First-principles data

| Formula | Symmetry | measured | Functional | B0 [GPa] |
|---|---|---|---|---|
| CaTi2O4-type magnesium chromite | - | bulk modulus 185.4 GPa (with its pressure derivative fixed at 4, by x-ray diffraction under pressure) | r2SCAN+U | 202 |
| Pd4CuH4 | I4/m, No. 87 | - | PBEsol | 172 |